First-principles data

1. AgRuF7 (P2_1), transition: Néel: PBE force theorem, Monte Carlo force-theorem Neel temperature 57 K
2. Zr2FeAl3 (Pmna), transition: Néel: PBE force theorem, Monte Carlo force-theorem Neel temperature 179 K
3. LiMnAs (P4/nmm), transition: Néel: PBE force theorem, Monte Carlo force-theorem Neel temperature 282 K [expt.: Néel temperature = 373.8 K (by neutron diffraction, on a powder)]
4. NiTeO4 (Pnc2), transition: Néel: PBE force theorem, Monte Carlo force-theorem Neel temperature 164 K